| compound | space group | case | functional | remark | result | experiment |
|---|---|---|---|---|---|---|
| AuCaO6Pt2 | #65 | - | r2SCAN | - | elastic constant (C11) 311 GPa; elastic constant (C12) 146 GPa; elastic constant (C13) 136 GPa; elastic constant (C22) 276 GPa; elastic constant (C23) 167 GPa; elastic constant (C33) 247 GPa | - |
| aluminum arsenide | #136 | - | PET-OMAD-S (machine-learned potential) | - | bulk modulus 62 GPa | AlAs (zincblende, F-43m): bulk modulus = 74 GPa |
| C26H32Cl2MnN4O2 | P-1 | - | r2SCAN+rVV10 shifted to the HSE06 gap | - | refractive index at long wavelengths 1.77; electronic permittivity 3.14; refractive index at 589 nm 1.81; birefringence at long wavelengths 0.151; birefringence at 589 nm 0.168; Abbe number 26 | - |
| CaGaO5Sb | #15 | free holes | r2SCAN+SOC | - | Seebeck coefficient at 600 K (doping 1e+18 per cm³) 760 μV/K; Seebeck coefficient at 600 K (doping 1e+19 per cm³) 562 μV/K; Seebeck coefficient at 600 K (doping 1e+20 per cm³) 365 μV/K; Seebeck coefficient at 600 K (doping 1e+21 per cm³) 175 μV/K | - |
| YBiO3 | Pnma | - | r2SCAN | - | gap slope with pressure 7.4 meV/GPa; calculated gap slope with log volume -0.91 eV; calculated least direct gap slope with log volume -0.91 eV; hydrostatic bulk modulus 122 GPa | - |
| L10 NiPt | - | at 600 K | r2SCAN | - | frequency below which heat is carried (50%) 79 cm-1; frequency below which heat is carried (90%) 148 cm-1 | - |
| CaGeS4Sr | #11 | - | r2SCAN | - | energy above hull 26 meV/atom; cohesive energy 4.39 eV/atom; density 3.21 g/cm³ | - |
| O6Sr3V2 | #2 | - | r2SCAN+U | - | mean phonon frequency (Sr) 148 cm-1; mean phonon frequency (V) 287 cm-1; mean phonon frequency (O) 381 cm-1 | - |
| HgRbTe | #44 | - | r2SCAN+rVV10 | - | calculated band gap with spin-orbit coupling 0.00 eV | - |
| Bi2FeO6Pd | #14 | - | r2SCAN+U | - | field gradient Vzz (Bi) -7.92 ×10²¹ V/m²; field gradient's asymmetry (Bi) 0.69; quadrupole coupling size (Bi) 80.8 MHz; highest NQR line (Bi) 12.9 MHz; field gradient Vzz (Fe) -3.99 ×10²¹ V/m²; field gradient's asymmetry (Fe) 0.19 | - |
| BeCdSSe | #156 | - | WC | - | volume 20.5 Å³ per atom | - |
| NiPt3V | #15 | - | r2SCAN | - | states at Fermi level with spin-orbit coupling 1.04 per eV per atom; cohesive energy with spin-orbit coupling 5.31 eV/atom | - |
| a-Si–Ta–O (29.1 at.% Si, 3.6 at.% Ta and 67.3 at.% O) | - | - | r2SCAN | a learned potential made the glass | formation energy -2.924 eV/atom | - |
| Ac2NpRb2S6 | #12 | - | r2SCAN+rVV10 | - | energy above hull 70 meV/atom; cohesive energy 5.03 eV/atom; density 4.75 g/cm³; formation energy with spin-orbit coupling -2.054 eV/atom | - |
| germania | #5 | - | r2SCAN | - | calculated least direct gap 4.48 eV | GeO2 (rutile, P42/mnm): band gap = 4.68 eV (10 K, optical absorption) |
| Al2AmCmO6 | #44 | - | HSE06 | - | calculated least direct gap 3.15 eV | - |
| PtCd4 | Im-3m | - | r2SCAN | - | volume 24.1 Å³ per atom | - |
| Ga8Y3 | #12 | - | r2SCAN | - | unscreened plasma energy of free electrons 3.54 eV; least unscreened plasma energy over polarisations 2.97 eV; lowest plasmon 14.10 eV; sunlight absorbed by an opaque piece 44 %; daylight through a 10 nm film 17 %; width of hyperbolic range 0.00 eV | - |
| strontium superoxide | #10 | - | r2SCAN+D3(BJ) | - | volume 14.6 Å³ per atom | - |
| Cu3MgTi2 | #123 | - | r2SCAN+D3(BJ) | - | net magnetic moment 0.28 μB per atom | - |
| orthorhombic CaSO4(001)/tetragonal CuGaS2(101) interface, lattice match 2 | - | - | r2SCAN+rVV10 with HSE06 band edges | - | valence offset (film less substrate) -3.39 eV; conduction offset (film less substrate) 2.64 eV | - |
| CdSe3Zn2 | #9 | - | r2SCAN and r2SCAN+rVV10 | signs depend on the cell's orientation | ions' part of the Pockels coefficient (r33) -0.48 pm/V; ions' part of the Pockels coefficient (r21) -0.33 pm/V; ions' part of the Pockels coefficient (r11) 0.29 pm/V; ions' part of the Pockels coefficient (r62) -0.30 pm/V; ions' part of the Pockels coefficient (r23) 0.28 pm/V; ions' part of the Pockels coefficient (r13) 0.26 pm/V | - |
| Al6Co3Ni | #38 | on the lattice of Ru3NiAl6 | HISS | - | calculated band gap 0.00 eV | - |
| Sr3Au2Bi2 | C2/m | - | r2SCAN+rVV10 | - | states at the Fermi level 0.40 per eV per atom | - |